Crystal	Space group	System	experimental value	Method	Remark	Result
Lu4O3S5	Cm, no. 8	-	-	DFT (PBEsol)	-	volume 18.4 Å^3/atom
germanium antimonide	C2/m, no. 12	-	-	HSE06 hybrid DFT	-	computed smallest valence-to-conduction band separation at the same k-point 0.60 eV; computed E_gap with SO coupling 0.41 eV; computed smallest direct gap including spin–orbit coupling (SOC) 0.58 eV
hafnium vanadium ruthenium boride Hf2VRu5B2	P4/mbm, no. 127	-	-	r2SCAN meta-GGA	-	optical absorption per unit volume of a small spherical particle in water between 400 and 700 nm 7.5 μm²/μm³; optical absorption per unit volume of a small spherical particle in water between 700 and 1350 nm 2.0 μm²/μm³
Li-Mg-Pt-Ga compound Li2Mg3Pt2Ga	P-4m2, no. 115	-	-	r2SCAN meta-GGA	-	Ga-site Vzz 1.47 ×10²¹ V/m²; (Vxx − Vyy)/Vzz at the Ga site 0.00; absolute value of the nuclear quadrupole coupling constant of gallium 6.08 MHz; highest NQR transition frequency for Ga 3.04 MHz
As8Ba3CaCe3Th	R-3m, no. 166	temperature: 300	-	r²SCAN+rVV10	-	κL along the highest-κ direction at 300 K (r2SCAN, BTE) 5.31 W m-1 K-1; directionally averaged lattice thermal conductivity κl at 300 K for a monoisotopic composition (Peierls–Boltzmann equation, r2SCAN) 4.51 W m-1 K-1; 4ph scattering rate Γ_4ph normalised by the total rate for heat-carrying modes at 300 K (BTE with r2SCAN force constants) 7.8 %; MFP below which phonons contribute 50% of κ_lat at 300 K (r²SCAN, BTE) 35.4 nm; κL along a at 300 K (BTE, r2SCAN) 4.08 W m-1 K-1; lattice thermal conductivity along the b axis at 300 K (BTE, r2SCAN) 4.08 W m-1 K-1
Zr-Nb-Ru compound Zr4NbRu5	P4/mmm, no. 123	-	-	r2SCAN meta-GGA	metallic, and in good metals electrons carry most of the heat	Pugh's ratio B/G 2.49; longitudinal sound velocity vL 5.74 km/s; S-wave velocity VS 2.94 km/s; Debye velocity 3.29 km/s; Debye temp. 381 K; amorphous limit of the lattice thermal conductivity 0.98 W m-1 K-1
magnesium thiogallate	I-42m, no. 121	-	MgGa2S4 (C2/c): volume = 20.81 Å³/atom (diffraction)	r2SCAN meta-GGA	-	volume 22.0 Å^3/atom
manganese zinc tin carbide Mn4ZnSnC2	P-6m2, no. 187	-	-	r2SCAN meta-GGA	-	C-site Vzz 0.47 ×10²¹ V/m²; (Vxx − Vyy)/Vzz at the C site 0.00
platinum diselenide monolayer on an antimony(01-12) electrode	-	-	-	r²SCAN+rVV10	-	work per unit area to rigidly separate the interface 0.402 J/m²; sheet-to-surface distance 3.122 Å; WF of the contact 4.283 eV; change in E_vac after adding the 2D layer 0.457 eV
O5Pb3Si	P21, no. 4	-	-	G0W0 with spin-orbit coupling	-	computed VBM–CBM gap 3.58 eV
hexagonal antiperovskite Ba3NSb	P63/mmc, no. 194	-	-	HSE06 hybrid DFT	-	computed smallest valence-to-conduction band separation at the same k-point 1.48 eV
Zr2Ni2InSb	I-42d	-	-	r²SCAN shifted to the HSE06 gap	-	computed absorption onset relative to the band gap 0.08 eV; threshold energy for direct absorption of 10 per micrometer 1.24 eV; coefficient of direct absorption for 589 nm light 48 per μm; η_max of an ideal 0.5 μm thick solar cell (direct transitions only) 17.1 %
Mn2O14Pr3Sb3	R-3m, no. 166	-	-	r²SCAN+U	-	M_tot (excl. 4f) 0.00 μB per formula unit
GeInS3	P-31m, no. 162	-	-	r²SCAN and r²SCAN+rVV10	-	maximum polar-mode LO frequency ωLO 415 1/cm
AsSe2Te	P1, no. 1	-	-	r²SCAN+D4	-	formation energy from the elements -0.04 eV atom⁻¹
CoIn	P6/mmm	-	-	r2SCAN meta-GGA	-	bulk modulus K 101 GPa